Simulation summary

SnSb3Te6 [No. 8]; r2SCAN+rVV10; hull distance 3 meV per atom; energy of cohesion 2.84 eV atom⁻¹; DOS at EF 0.31 per eV per atom; bare linear specific-heat coefficient γb 7.3 mJ/(mol K²); mass density 6.39 g/cm³; formation energy per atom including spin-orbit coupling -0.147 eV atom⁻¹
Ti4V3Fe5 [No. 38]; r2SCAN meta-GGA; hull distance 41 meV per atom; energy of cohesion 4.81 eV atom⁻¹; DOS at EF 0.73 per eV per atom; bare linear specific-heat coefficient γb 20.6 mJ/(mol K²); mass density 6.37 g/cm³
Ca2NiCu [Amm2]; r2SCAN meta-GGA; hull distance 30 meV per atom; energy of cohesion 3.26 eV atom⁻¹; DOS at EF 0.41 per eV per atom; bare linear specific-heat coefficient γb 3.88 mJ/(mol K²); mass density 3.74 g/cm³
SrNiPdSn2 [No. 119]; r2SCAN meta-GGA; hull distance 56 meV per atom; energy of cohesion 3.95 eV atom⁻¹; DOS at EF 0.58 per eV per atom; bare linear specific-heat coefficient γb 6.80 mJ/(mol K²); mass density 7.14 g/cm³; formation energy per atom including spin-orbit coupling -0.530 eV atom⁻¹
Li2Mg2RhPdZn2 [No. 115]; r2SCAN meta-GGA; hull distance 6 meV per atom; energy of cohesion 2.82 eV atom⁻¹; DOS at EF 0.34 per eV per atom; bare linear specific-heat coefficient γb 6.32 mJ/(mol K²); mass density 5.69 g/cm³
Ca2IrGa [No. 160]; r2SCAN+rVV10; hull distance 64 meV per atom; energy of cohesion 4.25 eV atom⁻¹; DOS at EF 0.65 per eV per atom; bare linear specific-heat coefficient γb 6.12 mJ/(mol K²); mass density 5.06 g/cm³; formation energy per atom including spin-orbit coupling -0.474 eV atom⁻¹
MoIr2Pt [Ama2]; r2SCAN meta-GGA; hull distance 76 meV per atom; energy of cohesion 6.66 eV atom⁻¹; DOS at EF 0.71 per eV per atom; bare linear specific-heat coefficient γb 6.68 mJ/(mol K²); mass density 19.14 g/cm³; formation energy per atom including spin-orbit coupling -0.265 eV atom⁻¹
MgPd5As2 [No. 12]; r2SCAN meta-GGA; hull distance 102 meV per atom; energy of cohesion 3.89 eV atom⁻¹; DOS at EF 0.39 per eV per atom; bare linear specific-heat coefficient γb 7.28 mJ/(mol K²); mass density 9.31 g/cm³
TiRh5P [No. 123]; r2SCAN meta-GGA; hull distance 24 meV per atom; energy of cohesion 5.76 eV atom⁻¹; DOS at EF 0.52 per eV per atom; bare linear specific-heat coefficient γb 8.61 mJ/(mol K²); mass density 10.06 g/cm³
LiRuPdSi [No. 216]; r2SCAN meta-GGA; hull distance 0.0 meV per atom; energy of cohesion 4.76 eV atom⁻¹; DOS at EF 0.28 per eV per atom; bare linear specific-heat coefficient γb 2.64 mJ/(mol K²); mass density 8.28 g/cm³
Ca6ZnSi2 [No. 71]; r2SCAN meta-GGA; hull distance 85 meV per atom; energy of cohesion 2.92 eV atom⁻¹; DOS at EF 0.49 per eV per atom; bare linear specific-heat coefficient γb 10.35 mJ/(mol K²); mass density 2.28 g/cm³
Ga6Al7 [No. 12]; r2SCAN meta-GGA; hull distance 143 meV per atom; energy of cohesion 3.10 eV atom⁻¹; DOS at EF 0.39 per eV per atom; bare linear specific-heat coefficient γb 11.8 mJ/(mol K²); mass density 4.42 g/cm³
LaYGa4 [No. 119]; r2SCAN meta-GGA; hull distance 26 meV per atom; energy of cohesion 4.01 eV atom⁻¹; DOS at EF 0.50 per eV per atom; bare linear specific-heat coefficient γb 7.08 mJ/(mol K²); mass density 6.28 g/cm³
Pd6Au2Bi [No. 12]; r2SCAN meta-GGA; hull distance 48 meV per atom; energy of cohesion 3.88 eV atom⁻¹; DOS at EF 0.47 per eV per atom; bare linear specific-heat coefficient γb 9.99 mJ/(mol K²); mass density 13.8 g/cm³; formation energy per atom including spin-orbit coupling -0.106 eV atom⁻¹
Mg3ZrRh2 [No. 38]; r2SCAN meta-GGA; hull distance 100 meV per atom; energy of cohesion 4.08 eV atom⁻¹; DOS at EF 0.36 per eV per atom; bare linear specific-heat coefficient γb 5.16 mJ/(mol K²); mass density 5.70 g/cm³
Sc4Zn [I4/mmm]; r2SCAN meta-GGA; hull distance 56 meV per atom; energy of cohesion 3.64 eV atom⁻¹; DOS at EF 0.83 per eV per atom; bare linear specific-heat coefficient γb 9.80 mJ/(mol K²); mass density 3.59 g/cm³
Sc2Pt3Al5 [No. 36]; r2SCAN meta-GGA; hull distance 29 meV per atom; energy of cohesion 5.37 eV atom⁻¹; DOS at EF 0.42 per eV per atom; bare linear specific-heat coefficient γb 9.9 mJ/(mol K²); mass density 7.97 g/cm³; formation energy per atom including spin-orbit coupling -1.060 eV atom⁻¹
KRh2Se4 [No. 10]; r2SCAN+rVV10; hull distance 72 meV per atom; energy of cohesion 4.00 eV atom⁻¹; DOS at EF 0.78 per eV per atom; bare linear specific-heat coefficient γb 12.88 mJ/(mol K²); mass density 5.30 g/cm³
ZrIrCuIn [No. 216]; r2SCAN meta-GGA; hull distance 54 meV per atom; energy of cohesion 5.27 eV atom⁻¹; DOS at EF 0.65 per eV per atom; bare linear specific-heat coefficient γb 6.12 mJ/(mol K²); mass density 11.32 g/cm³; formation energy per atom including spin-orbit coupling -0.487 eV atom⁻¹
Ti4NbC3N2 [No. 166]; r2SCAN meta-GGA; hull distance 10 meV per atom; energy of cohesion 7.08 eV atom⁻¹; DOS at EF 0.29 per eV per atom; bare linear specific-heat coefficient γb 6.8 mJ/(mol K²); mass density 5.72 g/cm³
LiGeSe [No. 166]; r2SCAN meta-GGA; hull distance 68 meV per atom; energy of cohesion 3.42 eV atom⁻¹; DOS at EF 0.02 per eV per atom; bare linear specific-heat coefficient γb 0.15 mJ/(mol K²); mass density 3.90 g/cm³
ScMn6Fe6 [No. 71]; r2SCAN meta-GGA; hull distance 85 meV per atom; energy of cohesion 3.91 eV atom⁻¹; DOS at EF 0.64 per eV per atom; bare linear specific-heat coefficient γb 19.6 mJ/(mol K²); mass density 6.77 g/cm³
Cu2PS4 [I-42m]; r2SCAN meta-GGA; hull distance 0.0 meV per atom; energy of cohesion 3.61 eV atom⁻¹; DOS at EF 0.69 per eV per atom; bare linear specific-heat coefficient γb 11.34 mJ/(mol K²); mass density 3.49 g/cm³
LiFeP [No. 129]; r2SCAN meta-GGA; hull distance 0.0 meV per atom; energy of cohesion 3.81 eV atom⁻¹; DOS at EF 0.11 per eV per atom; bare linear specific-heat coefficient γb 0.78 mJ/(mol K²); mass density 3.71 g/cm³; vs measured: Sommerfeld coefficient = 16.08 mJ/(mol K²) (at low temperatures, from the heat capacity above Tc, on a polycrystal)
CaTi3Bi4 [No. 69]; r2SCAN meta-GGA; hull distance 0.0 meV per atom; energy of cohesion 3.62 eV atom⁻¹; DOS at EF 0.34 per eV per atom; bare linear specific-heat coefficient γb 6.40 mJ/(mol K²); mass density 8.68 g/cm³; formation energy per atom including spin-orbit coupling -0.426 eV atom⁻¹
Pt8Cu2Sn [No. 12]; r2SCAN meta-GGA; hull distance 56 meV per atom; energy of cohesion 5.32 eV atom⁻¹; DOS at EF 0.75 per eV per atom; bare linear specific-heat coefficient γb 19.5 mJ/(mol K²); mass density 18.1 g/cm³; formation energy per atom including spin-orbit coupling -0.161 eV atom⁻¹
La2Pd3AgSn4 [No. 115]; r2SCAN meta-GGA; hull distance 6 meV per atom; energy of cohesion 4.38 eV atom⁻¹; DOS at EF 0.44 per eV per atom; bare linear specific-heat coefficient γb 10.4 mJ/(mol K²); mass density 8.48 g/cm³; formation energy per atom including spin-orbit coupling -0.771 eV atom⁻¹
Ti3Fe8Pt [No. 156]; r2SCAN meta-GGA; hull distance 55 meV per atom; energy of cohesion 4.98 eV atom⁻¹; DOS at EF 0.74 per eV per atom; bare linear specific-heat coefficient γb 21.0 mJ/(mol K²); mass density 8.27 g/cm³; formation energy per atom including spin-orbit coupling -0.221 eV atom⁻¹
MnTiNbSe4 [No. 1]; r2SCAN meta-GGA; hull distance 53 meV per atom; energy of cohesion 4.59 eV atom⁻¹; DOS at EF 0.13 per eV per atom; bare linear specific-heat coefficient γb 2.24 mJ/(mol K²); mass density 5.89 g/cm³
Cs2MgU3O12 [No. 166]; r2SCAN meta-GGA; hull distance 99 meV per atom; energy of cohesion 5.80 eV atom⁻¹; DOS at EF 0.55 per eV per atom; bare linear specific-heat coefficient γb 23.2 mJ/(mol K²); mass density 6.12 g/cm³; formation energy per atom including spin-orbit coupling -2.903 eV atom⁻¹
ScS [No. 194]; r2SCAN meta-GGA; hull distance 60 meV per atom; energy of cohesion 5.55 eV atom⁻¹; DOS at EF 0.54 per eV per atom; bare linear specific-heat coefficient γb 2.52 mJ/(mol K²); mass density 3.55 g/cm³; vs measured: ScS (Fm-3m): Sommerfeld coefficient = 5.16 mJ/(mol K²) (below 9 K, from the specific heat, on a polycrystal); ScS (NaCl type, Fm-3m): density = 3.66 g/cm³ (298 K)
HoNi4P2 [No. 136]; r2SCAN meta-GGA; hull distance 3 meV per atom; DOS at EF 0.70 per eV per atom; bare linear specific-heat coefficient γb 11.62 mJ/(mol K²); mass density 8.69 g/cm³